Computed values

r²SCAN+rVV10 gives a W(110)/Ti2N(111) (anti-rutile type) stack a work of interfacial separation per unit area of 3.93 J m-2, an adhesion energy Wad (capped at twice the metal's surface energy) of 3.93 J m-2, an angle of contact of 89.7 ° and a vertical distance across the interface of 2.06 Å.

r²SCAN with HSE06 band edges gives Mg on the Al site (MgAl) in Al10ZnO16 (R3m) (at (0, 0, 0.62), Wyckoff 3a) (remark: further charges may be stable) a (0/-) charge transition level above the VBM of 1.29 eV and a (0/-) charge transition level below the CBM of 5.11 eV.

r²SCAN+rVV10 gives a K(110)/TaB(111) (CrB type) stack a work of interfacial separation per unit area of 1.07 J m-2, an adhesion energy Wad (capped at twice the metal's surface energy) of 0.26 J m-2, an angle of contact of 0 ° and a vertical distance across the interface of 2.59 Å.

hybrid DFT (HSE06) predicts that CrCoLi4O6 (C2) has a max abs(m) in Cr atomic spheres of 1.65 μ_B and a max abs(m) in Co atomic spheres of 0.99 μ_B.

DFT (r2SCAN) gives Pa3Ba5O12 (P-62m) a ρ_calc of 7.10 g/cm^3, a formation energy ΔEcp relative to the most competing phases of -4 meV/atom, a cohesion energy of 6.67 eV per atom and a DOS at EF of 0.37 per eV per atom.

DFT (PBEsol) gives W2InCuO8 (C2/c) a hole effective mass (harmonic mean over directions) of 1.635 m_0.

r²SCAN+rVV10 shifted to the HSE06 gap predicts that AlGaNa2Te4 (I-4) has a calculated onset–gap separation (E_onset − E_gap) of 0.30 eV, a photon energy hν at the 10 per micron onset of direct absorption of 3.15 eV, a coefficient of direct absorption for 589 nm light of 0.00 per μm and an ideal solar cell efficiency for a 0.5 μm thick absorber with direct absorption only of 6.6 %.

r²SCAN+rVV10 predicts that W2Ru5Co (Amm2) has a volume per atom of 13.5 Å³ per atom.

r²SCAN+rVV10 gives α-La2S3 a bulk modulus B0 of 75 GPa.

When Co (cubic close-packed (fcc), nanocrystalline, Fm-3m) is measured, the ordered moment is 1.8 μB (film, 21.6 nm, for Co, 300 K, SQUID magnetometry). DFT (r2SCAN) predicts that fcc Co has a D(E) averaged from about 0.2 eV below to about 0.2 eV above EF of 0.683 states/eV per atom, an average Fermi velocity of 5.390 10⁵ m/s, a spin polarisation near the Fermi level of -65.35 % and a largest on-site spin moment of 1.988 μ_B.

a dielectric-dependent hybrid + spin-orbit coupling predicts that a CaSnO3/SrZrxTi1−xO3 (x = 0.25) heterostructure on a (001) SrZr0.25Ti0.75O3 substrate has an Ev(CaSnO3) - Ev(SrZr0.25Ti0.75O3) of -0.874 eV, a calculated bandgap of CaSnO3 of 4.968 eV and a calculated bandgap of SrZr0.25Ti0.75O3 of 3.673 eV.

r²SCAN+U predicts that MoP2O7 (Pa-3) has an average Bader volume per Mo atom of 10.5 Å3, an average Bader volume per P atom of 2.7 Å3 and an average Bader volume per O atom of 17.0 Å3.